{"compound": "NbSe₂", "space_group": "R3̄m, No. 166", "method": "r2SCAN+D3(BJ)", "lattice constant a [Å]": 3.474, "density [g/cm³]": 6.210, "mean distance to the nearest neighbour [Å]": 2.599, "mean distance from Nb to its 6 nearest neighbours [Å]": 2.599, "measured": "NbSe2 (P63/mmc): density 6480 kg/m³"}
{"compound": "Sr₂RhCoSi₂", "space_group": "P4̄m2, No. 115", "method": "r²SCAN", "lattice constant a [Å]": 3.984, "lattice constant c [Å]": 9.070, "density [g/cm³]": 4.535, "mean distance to the nearest neighbour [Å]": 2.617}
{"compound": "Ta₂AuAl", "space_group": "Immm, No. 71", "system": "Li dopant on an Au site (Li_Au), site fraction 1/9", "method": "r²SCAN", "lattice constant a [Å]": 3.908, "lattice constant b [Å]": 3.917, "lattice constant c [Å]": 8.745, "mean distance from the doped site to its 12 nearest neighbours [Å]": 2.868, "change in volume per atom [%]": -0.140}
{"compound": "ScSI", "space_group": "Pmmn, No. 59", "method": "r2SCAN+D3", "lattice constant a [Å]": 3.899, "lattice constant b [Å]": 5.065, "lattice constant c [Å]": 8.969}
{"compound": "TiPt₄S₄Se₆", "space_group": "P3m1, No. 156", "method": "r2SCAN+D3(BJ)", "lattice constant a [Å]": 3.626, "lattice constant c [Å]": 26.93, "density [g/cm³]": 7.747, "mean distance to the nearest neighbour [Å]": 2.464}
{"compound": "BaAgBiSe₃", "space_group": "P2₁/m, No. 11", "method": "HSE", "lattice constant a [Å]": 8.833, "lattice constant b [Å]": 4.314, "lattice constant c [Å]": 9.511, "density [g/cm³]": 6.545, "mean distance to the nearest neighbour [Å]": 2.871, "β of the conventional cell [°]": 104.6}
{"compound": "ZrCl4", "space_group": "P2/c", "method": "BLYP", "remark": "it relaxed far from the starting structure", "lattice constant a [Å]": 10.786, "lattice constant b [Å]": 12.689, "lattice constant c [Å]": 6.500, "cell angle β [degrees]": 99.85, "measured": "a = 6.361, b = 7.407, c = 6.256 Å (X-ray diffraction, on the paper's own axes)"}
{"compound": "Ta₂AlC MAX phase", "method": "RPBE", "lattice constant a [Å]": 3.107, "lattice constant c [Å]": 14.039, "measured": "a = 3.075, c = 13.83 Å"}
{"compound": "W₂S₃", "space_group": "P2₁/m, No. 11", "system": "+0.5% (001) biaxial strain", "method": "r²SCAN", "lattice constant a [Å]": 6.158, "lattice constant b [Å]": 3.230, "lattice constant c [Å]": 8.658, "density [g/cm³]": 9.177, "mean distance to the nearest neighbour [Å]": 2.399, "shortest distance from W to its first shell of neighbours [Å]": 2.340}
{"compound": "CuAlGe₂O₆", "space_group": "R3, No. 146", "system": "at a pressure of 8 GPa", "method": "r²SCAN", "lattice constant a [Å]": 4.884, "lattice constant c [Å]": 13.17, "density [g/cm³]": 6.074, "mean distance to the nearest neighbour [Å]": 1.864, "mean distance from the Ge site to its 6 nearest neighbours [Å]": 1.894}
{"compound": "ZrAuIn", "space_group": "F4̄3m, No. 216", "method": "r²SCAN", "lattice constant a [Å]": 6.468}
{"compound": "C₁₆H₄F₁₀N₄", "space_group": "P1̄, No. 2", "method": "r2SCAN+D3(BJ)", "lattice constant a [Å]": 4.844, "lattice constant b [Å]": 7.044, "lattice constant c [Å]": 10.62, "density [g/cm³]": 2.043, "mean distance to the nearest neighbour [Å]": 1.281, "shortest distance from H to its first shell of neighbours [Å]": 1.081, "measured": "a = 4.881, b = 7.116, c = 10.683 Å (single crystal, 100 K, single-crystal X-ray diffraction, on the paper's own axes)"}
{"compound": "UGeSe", "space_group": "I4/mmm, No. 139", "system": "uniaxially strained by +0.5% along [001]", "method": "GGA-PBEsol", "lattice constant a [Å]": 3.903, "lattice constant c [Å]": 16.13, "density [g/cm³]": 10.53, "mean distance to the nearest neighbour [Å]": 2.818, "shortest distance from Se to its first shell of neighbours [Å]": 2.847, "longest distance from Se to its first shell of neighbours [Å]": 2.920, "measured": "unstrained UGeSe (UGeTe type, I4/mmm): a = 3.933, c = 16.966 Å (X-ray powder diffraction); unstrained UGeSe (tetragonal, P4/nmm): density 9.86 g/cm³ (calculated from X-ray lattice parameters)"}
{"compound": "V₅Ge", "space_group": "Cmmm, No. 65", "system": "+1.5% (100) biaxial strain", "method": "r²SCAN", "lattice constant a [Å]": 4.061, "lattice constant b [Å]": 12.51, "lattice constant c [Å]": 3.193, "density [g/cm³]": 6.704, "mean distance to the nearest neighbour [Å]": 2.574, "shortest distance from V to its first shell of neighbours [Å]": 2.562}
{"compound": "MnIrCoAl", "space_group": "P4/nmm, No. 129", "system": "uniaxially strained by +0.8% along [001]", "method": "GGA-PBEsol", "lattice constant a [Å]": 4.132, "lattice constant c [Å]": 5.865, "density [g/cm³]": 11.05, "mean distance to the nearest neighbour [Å]": 2.522, "shortest distance from Al to its first shell of neighbours [Å]": 2.538, "longest distance from Al to its first shell of neighbours [Å]": 2.556}
{"compound": "Cr₅Ge₃", "space_group": "I4/mcm, No. 140", "method": "PBE+D3", "lattice constant a [Å]": 9.235, "lattice constant c [Å]": 4.662, "measured": "a = 9.413, c = 4.78 Å (Cr5Si3 type)"}
{"compound": "GaAl2B2Sb5", "space_group": "R3m", "system": "R3m order with 20% unlike pairs", "method": "r²SCAN", "lattice constant a [Å]": 4.105, "lattice constant c [Å]": 50.94, "density [g/cm³]": 5.053, "mean distance to the nearest neighbour [Å]": 2.453}
{"compound": "Pd₅Au₂Ag", "space_group": "Pbam, No. 55", "system": "Li dopant on an Ag site (Li_Ag), site fraction 1/4", "method": "r²SCAN", "lattice constant a [Å]": 5.633, "lattice constant b [Å]": 11.27, "lattice constant c [Å]": 3.952, "mean distance from the doped site to its 12 nearest neighbours [Å]": 2.785, "change in volume per atom [%]": -0.819}
{"compound": "Zn₈S₅Se₂Te", "space_group": "P3m1, No. 156", "method": "r²SCAN", "lattice constant a [Å]": 3.922, "lattice constant c [Å]": 25.67, "density [g/cm³]": 4.704, "mean distance to the nearest neighbour [Å]": 2.369, "shortest distance from S to its first shell of neighbours [Å]": 2.326, "longest distance from S to its first shell of neighbours [Å]": 2.379}
{"compound": "FeCr₂O₄", "space_group": "Fd3̄m, No. 227", "method": "GGA-PBEsol", "lattice constant a [Å]": 8.255, "measured": "a = 8.378 Å (spinel, powder, crystallite size 80 nm, X-ray diffraction)"}
{"compound": "AuZn", "space_group": "I4₁/amd, No. 141", "method": "r²SCAN", "lattice constant a [Å]": 3.814, "lattice constant c [Å]": 8.605, "density [g/cm³]": 13.92, "mean distance to the nearest neighbour [Å]": 2.697}
{"compound": "TlAsF₆", "space_group": "R3̄, No. 148", "method": "r²SCAN", "lattice constant a [Å]": 7.473, "lattice constant c [Å]": 7.526, "density [g/cm³]": 5.383, "measured": "a = 7.508, c = 7.674 Å (single crystal, 200 K, single-crystal X-ray diffraction)"}
{"compound": "InCl₃", "space_group": "C2/m, No. 12", "method": "HSE06+D3", "lattice constant a [Å]": 6.462, "lattice constant b [Å]": 11.19, "lattice constant c [Å]": 6.479, "density [g/cm³]": 3.318, "mean distance to the nearest neighbour [Å]": 2.529, "β of the conventional cell [°]": 109.0, "measured": "a = 6.415, b = 11.09, c = 6.292 Å (229.99 K, X-ray diffraction, on the paper's own axes), density 3.45 g/cm³"}
{"compound": "C₁₄H₁₄N₄O₆", "space_group": "P1̄, No. 2", "method": "r2SCAN+D3(BJ)", "remark": "doubtful: two programs disagree under rVV10", "lattice constant a [Å]": 3.637, "longest distance from H to its first shell of neighbours [Å]": 1.118, "measured": "a = 3.671, b = 7.603, c = 12.478 Å (single crystal, 100 K, single-crystal X-ray diffraction, on the paper's own axes)"}
{"compound": "SmPtSi", "space_group": "I41md", "method": "GGA-PBEsol", "lattice constant a [Å]": 4.184, "lattice constant c [Å]": 14.16, "density [g/cm³]": 10.01, "mean distance to the nearest neighbour [Å]": 2.632, "shortest distance between two atoms [Å]": 2.381}
{"compound": "Cd₂ZnS₃", "space_group": "Imm2, No. 44", "method": "GGA-PBEsol", "lattice constant a [Å]": 3.987, "lattice constant b [Å]": 12.03, "lattice constant c [Å]": 5.700, "density [g/cm³]": 4.693, "mean distance to the nearest neighbour [Å]": 2.390}
{"compound": "SrPbP", "space_group": "P4/nmm, No. 129", "system": "at a pressure of 1.5 GPa", "method": "r²SCAN", "lattice constant a [Å]": 4.389, "lattice constant c [Å]": 9.087, "density [g/cm³]": 6.181, "mean distance to the nearest neighbour [Å]": 2.696, "shortest distance from Pb to its first shell of neighbours [Å]": 2.535, "longest distance from Pb to its first shell of neighbours [Å]": 2.535}
{"compound": "sulvanite (Cu₃VS₄)", "method": "BLYP", "lattice constant a [Å]": 5.576, "measured": "a = 5.391 Å (X-ray diffraction)"}
{"compound": "TaRuCo", "space_group": "P63/mmc", "method": "r²SCAN", "lattice constant a [Å]": 4.228, "lattice constant c [Å]": 5.289, "density [g/cm³]": 13.83, "mean distance to the nearest neighbour [Å]": 2.509}
{"compound": "Cr₅B₃", "space_group": "I4/mcm, No. 140", "method": "GGA-PBE", "lattice constant a [Å]": 5.434, "lattice constant c [Å]": 9.947, "measured": "a = 5.46, c = 10.64 Å (diffraction)"}
{"compound": "AuS", "space_group": "C2/m", "system": "-0.75% biaxial strain in the (100) plane", "method": "HSE06+D3", "lattice constant a [Å]": 8.484, "lattice constant b [Å]": 3.474, "lattice constant c [Å]": 6.259, "density [g/cm³]": 8.451, "mean distance to the nearest neighbour [Å]": 2.306, "shortest distance from Au to its first shell of neighbours [Å]": 2.292}
{"compound": "Te₂SeSO₈", "space_group": "Cm, No. 8", "system": "uniaxially strained by +1% along [010]", "method": "r²SCAN", "lattice constant a [Å]": 13.02, "lattice constant b [Å]": 6.727, "lattice constant c [Å]": 4.423, "density [g/cm³]": 4.462, "mean distance to the nearest neighbour [Å]": 1.718, "shortest distance from O to its first shell of neighbours [Å]": 1.519}